Simulation summary

r²SCAN+rVV10 run on SrY3Si4 in Pmmn, #59 finished: net spin moment = 0.00 μ_B/atom
r²SCAN run on chromium ditelluride in Pa-3, #205 finished: net spin moment = 0.99 μ_B/atom [measured: CrTe2 (P-3m1): saturation moment per atom 0.5667 μB]
r²SCAN run on EuPtGa in Pnma, #62 finished: net spin moment = 0.00 μ_B/atom
PBEsol run on Zr2PbC MAX phase finished: net spin moment = 0.00 μ_B/atom